Computed values

Task: estimate the r²SCAN result for Hf5Ge3 in P63/mcm.
Answer: ħω_p 3.1 eV, rms Fermi velocity √⟨v_F²⟩ 0.44 ×10⁶ m/s, N_↑(EF) + N_↓(EF) 0.35 per eV per atom, λep 0.28, λtr 0.29 and energy below which phonons contribute 50% of the transport coupling constant λtr 13 meV

Task: estimate the r²SCAN result for Ca2ZrIr3 in P63/mmc.
Answer: ħω_p 3.8 eV, rms Fermi velocity √⟨v_F²⟩ 0.35 ×10⁶ m/s, N_↑(EF) + N_↓(EF) 0.88 per eV per atom, λep 1.98, λtr 1.60 and energy below which phonons contribute 50% of the transport coupling constant λtr 7.1 meV

Q: What does r²SCAN give for Re₂Zr in P6₃/mmc, No. 194?
A: The ħω_p is 4.2 eV, the rms Fermi velocity √⟨v_F²⟩ is 0.40 ×10⁶ m/s, the N_↑(EF) + N_↓(EF) is 0.73 per eV per atom, the λep is 0.96, the λtr is 0.99 and the energy below which phonons contribute 50% of the transport coupling constant λtr is 14 meV.
When it is measured, the electron–phonon coupling constant is 0.69 (hexagonal C14 Laves (MgZn2-type), by McMillan's formula, heat capacity and Tc with McMillan inversion).

Q: What does r²SCAN give for Ga₅NiY in P4/mmm, No. 123?
A: The Drude plasma frequency in the a direction is 6.5 eV and the plasma frequency ωp along c is 4.5 eV.

Q: What does GGA-PBEsol give for HoVB4 in Pbam?
A: The ħω_p is 1.8 eV, the rms Fermi velocity √⟨v_F²⟩ is 0.27 ×10⁶ m/s, the Allen–Dynes logarithmically averaged phonon energy is 41 meV, the coupling-weighted RMS phonon energy is 54 meV, the Eliashberg function moment 2∫ω α²F(ω) dω is 400 meV² and the phonon energy ħω where cumulative λ(ω) reaches λ/2 is 44 meV.

Task: estimate the r²SCAN result for A7 P in R-3m, No. 166.
Answer: ħω_p 3.2 eV, rms Fermi velocity √⟨v_F²⟩ 0.67 ×10⁶ m/s, N_↑(EF) + N_↓(EF) 0.14 per eV per atom, λep 0.46, λtr 0.47 and energy below which phonons contribute 50% of the transport coupling constant λtr 21 meV

Task: estimate the r²SCAN result for LaIrAs in I41md.
Answer: Drude plasma frequency in the a direction 3.2 eV and plasma frequency ωp along c 2.7 eV